Calculations on LuSeF [P2₁/m] with r2SCANh yield a calculated smallest direct gap of 3.18 eV, a density of 7.49 g/cc and a decomposition energy ΔE_d (compound minus competing phases) of 16 meV atom⁻¹.
With PBEsol, we obtain for vacancy-ordered double perovskite Cs₂ZrCl₆ a minimum optical phonon frequency ω_min at the Γ point (imaginary modes negative) of 46.50 cm^-1.
With r2SCAN, we obtain for RbPbF₃ [Pnma] an average volume per atom of 20.8 Å^3/atom.
Measurements on CrO2 (P42/mnm) find a cohesive energy of 5.16 eV per atom. Measurements on CrO2 (rutile, P42/mnm) find a density of 4.89 g/cm³ (X-ray density). With PBE, we obtain for CrO2 [Pmmn] a density of 3.79 g/cc, a decomposition energy ΔE_d (compound minus competing phases) of 111 meV atom⁻¹, an E_coh per atom of 5.25 eV per atom and an electronic density of states at the Fermi level N(E_F) of 0.32 per eV per atom.
With mBJ, we obtain for TiOS [P2₁3] a calculated band gap of 1.99 eV.
With r2SCAN, we obtain for BeP₂O₅F₂ [I2₁3] an average volume per atom of 28.4 Å^3/atom.
Experiment gives YAs (Fm-3m) a = 5.796 Å (NaCl structure) and a density of 5.59 g/cm³ (cubic). With PBEsol, we obtain for rock-salt YAs [Fm-3m] a lattice constant a of 5.749 angstrom, a density of 5.728 g/cc, an average nearest-neighbor distance of 2.874 angstrom and an As–neighbour distance averaged over the 6 closest atoms of 2.874 angstrom.
With r2SCAN, we obtain for Sm2Zn7Sb7 [R3m] (remark: 4f moments left out) a net magnetic moment μ of 0.00 μB/atom.
Calculations on CuMn2Sn2O6(OH)4 [P21/c] with PBE0 yield a net magnetic moment μ of 0.00 μB/atom.
With LDA, we obtain for HfMoBeSi [Amm2] a density of 9.45 g/cc and an electronic density of states at the Fermi level N(E_F) of 0.19 per eV per atom.
Calculations on NaAlS2 [Pna21] with HSE06 yield a calculated band gap of 4.76 eV.
With r2SCAN+U, with Eu²⁺ and U = 5 eV, we obtain for EuB₄O₇ [C2] a lowest empty 4f level in r2SCAN+U of 13.3 eV and a position of the highest occupied 4f level (r2SCAN+U) of 2.5 eV.
With PBE, we obtain for rhombohedral Al4C3 [R-3m] a calculated minimum direct band gap of 2.010 eV.
With Boltzmann equation in PET-MAD (on a structure that the potential relaxed and DFT didn't), we obtain for FeSeS [P2₁/c] (temperature: 300, grain: 50) a mean LTC at 300 K (phonon Boltzmann equation, machine-learned force field) of 21.90 W/m·K, a κ_ph at 300 K along the most thermally conductive direction, from the BTE using a machine learning potential (MLP) of 23.70 W/m·K, a min. principal κ_L (300 K, BTE, MLIP) of 20.3 W/m·K, a lattice thermal conductivity anisotropy ratio κ_max/κ_min at 300 K (BTE, machine-learned potential) of 1.16, an isotopically pure mean κ_L at 300 K (MLIP, BTE) of 23.50 W/m·K and a mean relative phonon linewidth at 300 K (BTE, machine-learning potential) of 0.3 %.
Calculations on Ba2Ca(BO3)2 [R-3m] with r2SCAN yield an ε_s of 12.3.
Experiment gives RbClO4 (orthorhombic, Pnma) a density of 3.014 g/cm³ (single crystal). With r2SCAN, we obtain for cubic RbClO₄ a density of 2.78 g/cc, a decomposition energy ΔE_d (compound minus competing phases) of 53 meV atom⁻¹ and an E_coh per atom of 2.94 eV per atom.
Calculations on Sr₂TaO₄ [I4/mmm] with r2SCAN+rVV10 yield an E_form of -3.12 eV per atom.
With r2SCAN+U, we obtain for FeO(OH) [I4₁md] a calculated smallest direct gap of 2.47 eV.
Calculations on KBa2H2I3 [I4/mmm] with r2SCAN yield a net magnetic moment μ of 0.00 μB/atom.
With r2SCAN, we obtain for NdAlGe [I4₁md] (remark: 4f levels left out) a calculated band gap of 0.00 eV.
With the Bethe-Salpeter equation (on r2SCAN's bands), we obtain for KAlAs₂O₇ [P1̄] a total oscillator strength f_tot of the first bright exciton of 0.18 per nm³, an energy of the lowest singlet exciton relative to the lowest triplet of 341.4 meV, a lowest bright exciton oscillator strength for optimally polarised light of 0.5 per nm³, a BSE-calculated electron–hole binding energy of the lowest-lying spin-singlet exciton of 1.119 eV, an energy of the first bright exciton relative to the lowest singlet exciton of 306 meV and an energy spacing from the lowest singlet exciton (S_1) to the first nondark one of 116 meV.
Calculations on LuCu₂Si₂ [I4/mmm] with PBEsol yield an intrinsic (phonon-limited) resistivity along the easy transport direction at 300 K of 9.24 uOhm cm, a maximum-to-minimum directional resistivity ratio of 1.09 and a ρ(300 K) for 8 nm × 8 nm wire of 30.8 uOhm cm.
Calculations on RuOsAl₄ [Cmmm] with LDA yield an average volume per atom of 13.5 Å^3/atom.
As measured, unstrained ZnO (P63mc) has a volume of 11.80 Å³/atom (diffraction). With PBE+D3, we obtain for B3 ZnO (+4.5% biaxial strain in the (111) plane) an average volume per atom of 12.9 Å^3/atom.